Computed values

| Crystal | Space group | Case | Theory | Result | measured |
|---|---|---|---|---|---|
| AuNa₃ | P6₃/mcm | - | r²SCAN, from the optical spectrum | ω_p,intra 5.49 eV | - |
| CuY₂LiTe₄ | P3m1 | - | r²SCAN+rVV10 | calculated density 5.37 g/cm3; formation energy with respect to competing phases 28 meV per atom; energy of cohesion 4.33 eV/atom | - |
| MoLiSiAs | P4/nmm | - | r²SCAN | formation energy from the elements -0.39 eV/atom | - |
| Rh₂Hf₂SiTe | P4̄m2 | - | r²SCAN | calculated density 10.31 g/cm3; energy of cohesion 6.02 eV/atom | - |
| B1 strontium sulphide | - | at 4 GPa | GGA-PBEsol | bulk elastic modulus 70 GPa | SrS (Fm-3m) at ambient pressure: bulk modulus 58 GPa (powder) |
| BaNaPO₄ | P3m1 | - | GGA-PBE | mean atomic volume 14.6 Å³ per atom | - |
| Sn₂ClF₃ | P2₁3 | - | r²SCAN | theoretical E_P at the smallest direct gap 2.26 eV | - |
| SnRhTh | P6̄2m | - | r²SCAN | magnetic moment per atom 0.00 Bohr magnetons per atom | - |
| GaSc₂N₃ | I4/mmm | - | GGA-PBEsol | elastic stiffness coefficient c33 368.0 GPa; elastic stiffness coefficient c44 156.2 GPa; Poisson's ratio from the Hill-averaged bulk and shear moduli 0.219; longitudinal acoustic velocity (polycrystalline average) 8.792 km s⁻¹; shear sound speed (polycrystalline) 5.274 km s⁻¹; θ_D from the mean sound velocity 789.2 K | - |
| Hg7F13 | P4/mmm | - | r²SCAN | formation energy from the elements -1.47 eV/atom | - |
| RuAl | P6₃/mmc | - | r²SCAN | θ_D from the mean sound velocity 523.2 K | - |
| Mo | Fm-3m | - | GGA-PBE | density of states within about 0.2 eV of the Fermi energy 1.296 states/eV per atom; ⟨v_F⟩ 5.324 10⁵ m/s | - |